Simulation summary

TiNiSi (F-43m, No. 216) was studied in r²SCAN, where its volume per atom equals 14.2 Å3/atom. Measurements on TiNiSi (Pnma) find a volume of 13.19 Å³/atom (diffraction).
Na5TaO5 (C2/c) was studied in r²SCAN, where its electron effective mass for density of states calculations equals 0.54 m0, its smallest principal value of the conduction-band effective mass tensor equals 0.50 m0, its heaviest principal electron mass equals 0.58 m0, its CB to CB+1 separation ΔE at the CBM k-point equals 1.06 eV, its density of states effective mass of holes m_dh equals 10.53 m0 and its minimum eigenvalue of the hole effective-mass tensor equals 4.73 m0.
LiNbO3-type FeScO3 was studied in r2SCAN+U, where its maximum local moment m_max equals 3.91 Bohr magnetons, its net magnetization equals 0.00 T and its E(lowest non-FM order) − E(FM) equals -165 meV per magnetic atom. In experiments on FeScO3 (R3c), the ordered moment is 3.71 μB (for Fe, roughly, at 5 K).
Within PBEsol, AuGa2 (Fm-3m) (+2.4% uniaxial strain along [001]) is found to have a lowest zone-center optical phonon frequency (negative if imaginary) of 134.7 cm⁻¹, a ρ_ph(300 K) in the ab plane of 9.874 uOhm cm, a c-axis electron-phonon resistivity at room temperature of 9.079 uOhm cm, an electron-phonon interaction constant lambda of 0.518 and an electronic MFP λ_e (T = 300 K) of 11.43 nm. Experimentally, unstrained AuGa2 (Fm-3m) has a resistivity of 13 μΩ cm (295 K, quoted from Jan et al.). Experimentally, unstrained AuGa2 (fluorite, Fm-3m) has an electron–phonon coupling constant of 0.442 (single crystal, by McMillan's formula, from measured Tc, assuming mu* = 0.1).
Within r²SCAN, WIrGe2 (Fm-3m) is found to have a density of states within about 0.2 eV of the Fermi energy of 0.552 states/eV per atom, an average Fermi velocity of 5.106 10⁵ m/s, a G_VRH of 59.92 GPa, a Young's modulus (Voigt–Reuss–Hill average) of 165.3 GPa, an elastic stiffness c11 of 384.4 GPa and an elastic stiffness c12 of 150.6 GPa.
Within r²SCAN, LiBeBN2 (P3m1, No. 156) is found to have a volume per atom of 6.7 Å3/atom.
Within HSE06, NbPS (Immm, No. 71) is found to have a volume per atom of 16.0 Å3/atom. Measurements on NbPS (Immm) find a volume of 16.08 Å³/atom (diffraction).
antifluorite Rb2Te (Fm-3m, No. 225) was studied in PBEsol0, where its calculated minimum vertical band gap equals 3.425 eV.